Calculated properties

Ba6Au2O (P2_1/c) by DFT (r2SCAN) -> nearest neighbours (Ba–O) 2.72 Å, nearest neighbours (Ba–Au) 3.27 Å
VCoAs (Pnma), hafnium at the vanadium position, 1 in every 8 substituted by PBEsol+DMFT -> largest lasting moment of a d shell in the paramagnet 0.844 μB, largest instantaneous moment of a d shell 2.058 μB
CaLa2As3 (P-3m1) by r2SCAN+rVV10 -> unscreened plasma energy of free electrons 2.59 eV, least unscreened plasma energy over polarisations 2.30 eV, lowest plasmon 10.37 eV, sunlight absorbed by an opaque piece 65 %, daylight through a 10 nm film 62 %, width of hyperbolic range 0.00 eV
Ba2HfReN5 (Imma) by DFT (r2SCAN) (remark: the magnetic order is undecided) -> net magnetic moment 0.00 μB/atom
Na3HoBr6 (R3) by r2SCAN+rVV10 (remark: 4f levels left out) -> energy above hull 6 meV/atom, density 3.98 g/cm³
NaBiTe2 (R-3m) by r2SCAN+rVV10 -> density 6.27 g/cm³, energy above competing phases -62 meV/atom, cohesive energy 2.82 eV/atom
hexagonal boron nitride, magnesium–magnesium complex (Mg_B–Mg_B) by hybrid DFT (HSE06) (remark: Mg_B–Mg_B can rearrange into a lower defect; shallow levels aren't counted) -> lowest stable charge -2 e
Zr4BN (Imma) by DFT (r2SCAN) -> volume 17.6 Å³/atom
Li3Mn2PuSe6 (C2/m) by DFT (r2SCAN) -> magnetisation 0.61 T, spin polarisation at Fermi level 100 %
RaHgO2 (R-3m) by r2SCAN+rVV10 -> electrons per atom (filled shells, Hg 5d) 9.6, band centre from the valence band top (filled shells, Hg 5d) -6.18 eV, electrons per atom (filled shells, O 2p) 5.3, band centre from the valence band top (filled shells, O 2p) -1.53 eV
TlGaTe2 (I4/mcm) by r2SCAN+rVV10 and r2SCAN -> strongest infrared line 178 cm-1, strongest infrared line's intensity 352 km/mol, total infrared intensity 757 km/mol, highest polar longitudinal frequency 209 cm-1
HfSi2 on Si(001), with segregated Mg by r2SCAN with HSE06 band edges (remark: this method failed its lab check) -> electron barrier 0.40 eV, hole barrier 0.72 eV
Zr3Co2Cu3 (P-62m) by MACE-MPA-0 (machine-learned potential) (remark: without LO-TO splitting) -> highest zone-center phonon frequency 201 cm-1
TaAlC2 (P4/mmm) by DFT (PBEsol) -> density 9.295 g/cm³, mean distance to the nearest neighbour 2.176 Å, lattice constant a 3.077 Å, lattice constant c 4.376 Å, mean distance from the Ta site to its 6 nearest neighbours 2.180 Å
Ba2PdAgAl6 (R-3m) by DFT (r2SCAN) -> mean Bader basin volume (Ba) 29.1 Å³, mean Bader basin volume (Pd) 38.3 Å³, mean Bader basin volume (Ag) 31.4 Å³, mean Bader basin volume (Al) 18.0 Å³
C15 ZrMo2 (Fd-3m) by MS2 -> formation energy -0.11 eV/atom; vs experiment: formation enthalpy = -17.4 kJ/mol, or -0.06011 eV/atom (powder, high-temperature direct synthesis calorimetry)